Simulation summary

SrNi<sub>2</sub>Sn<sub>2</sub> in C2/m was studied in r²SCAN, where its average volume per atom equals 21.5 Å³ per atom.
Pd2AgAu in P2/m was studied in GGA-PBEsol, where its average volume per atom equals 15.6 Å³ per atom.
CaIrO3 in Pnma was studied in r²SCAN, where its average volume per atom equals 11.4 Å³ per atom. As measured, CaIrO3 (Cmcm) has a volume of 11.30 Å³/atom (100 K, diffraction).
Within GGA-PBEsol, YLuCr<sub>2</sub>O<sub>8</sub> in I-4m2 (1 + 1 superlattice) is found to have an average volume per atom of 12.8 Å³ per atom.
Hf<sub>4</sub>Fe<sub>3</sub>Pt in Pmmm (spins ferromagnetic) was studied in GGA-PBEsol, where its average volume per atom equals 15.9 Å³ per atom.
Within r²SCAN, Pt<sub>2</sub>AuSn<sub>6</sub> in P-31m is found to have an average volume per atom of 25.1 Å³ per atom.
CoPt<sub>2</sub>Ge<sub>4</sub> in C2/m was studied in MACE-MPA-0 (machine-learned potential), where its average volume per atom equals 16.6 Å³ per atom.
CdO in Fm-3m (-2.4% uniaxial strain along [001]) was studied in r²SCAN-L, where its average volume per atom equals 13.2 Å³ per atom. When unstrained CdO (Fm-3m) is measured, the volume is 12.94 Å³/atom (diffraction).
CsCuC<sub>2</sub> in P4/mmm was studied in SG4, where its average volume per atom equals 27.9 Å³ per atom.
NaFePO4 in Pnma was studied in r²SCAN+U, where its average volume per atom equals 11.1 Å³ per atom. Experiment gives NaFePO4 (Pnma) a volume of 11.12 Å³/atom (diffraction).
Bi<sub>5</sub>SbS<sub>4</sub>Te<sub>5</sub> in P3m1 (+2% biaxial strain in the (0001) plane) was studied in rev-vdW-DF2, where its average volume per atom equals 30.8 Å³ per atom.
Ir3Co in I4/mmm (+2% uniaxial strain along [001]) was studied in DFT-LDA (remark: doubtful), where its average volume per atom equals 13.0 Å³ per atom.
Mn<sub>5</sub>C<sub>2</sub> in C2/c was studied in r²SCAN+rVV10, where its average volume per atom equals 10.2 Å³ per atom. Experiment gives it a volume of 9.66 Å³/atom (298 K, diffraction).
AgTaCl6 in R-3 (at 1 GPa) was studied in HISS, where its average volume per atom equals 24.7 Å³ per atom.
La<sub>2</sub>InGe<sub>3</sub>Al<sub>4</sub> in Amm2 was studied in GGA-PBEsol, where its average volume per atom equals 21.0 Å³ per atom.
Cs3Y2ZrTe6 in C2/m was studied in r²SCAN+rVV10, where its average volume per atom equals 37.7 Å³ per atom.
Cr(SO<sub>4</sub>)F in C2/c was studied in r²SCAN+U, where its average volume per atom equals 11.4 Å³ per atom.
Within r²SCAN, FeSb<sub>2</sub>O<sub>6</sub> in P4<sub>2</sub>/mnm is found to have an average volume per atom of 11.5 Å³ per atom.
CeAcS<sub>3</sub> in Pnma was studied in r²SCAN+rVV10, where its average volume per atom equals 25.8 Å³ per atom.
Within r²SCAN, LaMgRu in C2/m is found to have an average volume per atom of 23.2 Å³ per atom.
Within r²SCAN, Sc<sub>4</sub>SiTe<sub>3</sub> in P2/c is found to have an average volume per atom of 24.4 Å³ per atom.
WNbS<sub>4</sub> in P-6m2 was studied in GFN1-xTB (tight binding), where its average volume per atom equals 16.8 Å³ per atom.
Within r²SCAN+rVV10, C<sub>6</sub>H<sub>18</sub>Cl<sub>4</sub>N<sub>2</sub>Pd in P-1 is found to have an average volume per atom of 9.9 Å³ per atom. In the lab, it shows a volume of 10.49 Å³/atom (298 K, diffraction).
TmRh4Ge2 in Pnma was studied in r²SCAN, where its average volume per atom equals 15.3 Å³ per atom.